Calculated properties

ordered Cs0.75Rb0.25Cl [Cmmm] by MS1 → volume 43 Å³/atom
A15 Nb3Pt [Pm-3n] by r2SCAN → volume 17 Å³/atom; vs lab value: volume 17.16 Å³/atom (diffraction)
Hf2V3Mn [R-3m] by r2SCAN → volume 16 Å³/atom
LiInTe2 [P-3m1], -0.75% uniaxial strain along [11-20] by PBEsol → volume 26 Å³/atom
TiMnRuGa [F-43m] by r2SCAN+rVV10 → volume 14 Å³/atom
Ti5C2S [Cmcm] by r2SCAN → volume 13 Å³/atom
ordered CaMg1.5Zn0.5AsP [Pm] by r2SCAN → volume 22 Å³/atom
Ti2IrAl5 [C2/m] by PET-OMat-S (machine-learned potential) → volume 16 Å³/atom